PBEsol+DMFT at 600 K predicts that MnSeO3 (space group R-3) (double counting: following, kelvin: 600) has a magnetic ions' share of the states at the poorer edge of the gap by DMFT, taken as 0 if there is no gap or a wide band sets it of 3 % and a mean lasting moment of the Mn atoms by DMFT of 4.8 μB. r2SCAN gives BaCaP (space group Pnma) a volume of 29.8 Å³/atom. r2SCAN+U predicts that MnO (space group P-6m2) has a largest atomic moment of 4.25 μB and a magnetisation of 0.00 T. When MnO (Fm-3m) is measured, the ordered moment is 4.61 μB (for Mn, at 2 K, by neutron diffraction, on a powder). PBE gives Ba3SrCl8 (space group Pm-3m) a hole mass (harmonic mean over directions) of 1.206 m_e and an energy of mixing from SrCl2 and BaCl2 in the Fm-3m structure of 5.222 meV/atom. PBE+D3(BJ) predicts that LiOH (space group P4/nmm) has a static permittivity of 7.0. HSE06 predicts that Ba(SeCN)<sub>2</sub> (space group C2/c) has a calculated band gap of 4.50 eV. PBEsol gives alpha-AlF<sub>3</sub> (space group R-3c) a mean lattice thermal conductivity at 300 K of 16.50 W/(m K), a lattice thermal conductivity across the c axis at 300 K of 14.65 W/(m K), a lattice thermal conductivity along the c axis at 300 K of 20.18 W/(m K) and a mean lattice thermal conductivity at 300 K with a single isotope of each element of 16.50 W/(m K). As measured, AlF3 (phase not stated) has a thermal conductivity of 0.31 W/(m K) (cross-plane, 0.194-0.544 um film on sapphire). r2SCAN+rVV10 gives LaInI (space group R-3m) a density of 5.77 g/cm³ and a cohesive energy of 3.98 eV/atom. r2SCAN gives Y<sub>4</sub>PtGa<sub>12</sub> (space group Im-3m) a net moment of 0.00 μB/atom. r2SCAN predicts that YThSbTe (space group R3m) has a width of the hyperbolic range of photon energy of 0.00 eV, a chroma C* of 10, a lightness L* of 56, a redness a* of 2, a yellowness b* of -10 and a least plasma energy over polarisations of 4.34 eV. PET-OMat-S (machine-learned potential) predicts that Pt<sub>2</sub>GeSi (space group P4/mmm) has a lowest optical phonon at the zone centre (negative if imaginary) of -40.87 cm⁻¹. rSCAN predicts that TiAl3 (space group P4/mmm) (on the lattice of CoAl3) has a density of states within about 0.2 eV of the Fermi level of 0.659 states/eV per atom.